Calculated properties

When infinite-layer CuCaO2 ((110) biaxial strain, ε = -1.6%) is calculated with optB86b-vdW, the atomic volume is 11.4 Å^3/atom.
When SnS2 (P42/nmc, No. 137) is calculated with HSE06+D3(BJ), the atomic volume is 24.8 Å^3/atom.
We ran DFT (LDA) on Ta6Ag2N5 (P-3m1, No. 164) and found that its atomic volume is 11.9 Å^3/atom.
When Zn3Ag2Y (P6/mmm, No. 191) is calculated with DFT-r2SCAN, the atomic volume is 17.9 Å^3/atom.
We ran DFT-r2SCAN on Al6Ag4Sr (P-6m2, No. 187) and found that its atomic volume is 18.8 Å^3/atom.
When AuCaBa2 (P4/mmm, No. 123) is calculated with AM05, the atomic volume is 40.4 Å^3/atom.
We ran DFT-r2SCAN on TlSe-type In0.5Ga0.5Te ((110) biaxial strain, ε = -2%) and found that its atomic volume is 30.1 Å^3/atom.
When rutile SnO2 (P42/mnm, No. 136) ((100) biaxial strain, ε = +2%) is calculated with rigid-ion Morse (force field), the atomic volume is 12.2 Å^3/atom. In the lab, unstrained SnO2 (P42/mnm) shows a volume of 11.91 Å³/atom (diffraction).
When GaPd5 (Cmmm, No. 65) is calculated with DFT-r2SCAN, the atomic volume is 14.7 Å^3/atom.
We ran vdW-DF3-opt2 on defect chalcopyrite In2CdTe4 (at 1 gigapascals) and found that its atomic volume is 34.1 Å^3/atom. Measurements on In2CdTe4 (I-4) at ambient pressure find a volume of 34.10 Å³/atom (diffraction).
We ran MS0 on WAlN3 (P21/m, No. 11) and found that its atomic volume is 13.3 Å^3/atom.
When Ti2ZrGeO8 (Cm, No. 8) (at 5 gigapascals) is calculated with DFT-PBEsol, the atomic volume is 11.6 Å^3/atom.
When In8AuY2 (P4/mmm, No. 123) is calculated with DFT-r2SCAN, the atomic volume is 24.5 Å^3/atom.
We ran DFT-PBEsol on NiAs-type TiS and found that its atomic volume is 14.3 Å^3/atom. In experiments on TiS (P63/mmc), the volume is 15.18 Å³/atom (diffraction).
We ran SCAN0 on wurtzite InAs (P63mc, No. 186) (uniaxially strained by -0.8% along [0001]) and found that its atomic volume is 27.5 Å^3/atom. Experimentally, unstrained InAs (F-43m) has a volume of 27.79 Å³/atom (diffraction).
When Ca2O2Cl2 (C2/m, No. 12) is calculated with r2SCAN+rVV10, the atomic volume is 19.2 Å^3/atom.